First-principles data

Compound	Space group	Case	experimental value	Method	Volume [Å³/atom]
pyrochlore Ru<sub>2</sub>Hg<sub>2</sub>O<sub>7</sub>	-	-	volume 12.06 Å³/atom (293 K, diffraction)	HSE06+D3	11.8
W<sub>3</sub>Ta<sub>5</sub>	P4/mmm, no. 123	-0.8% [001] uniaxial strain	-	PBEsol	16.8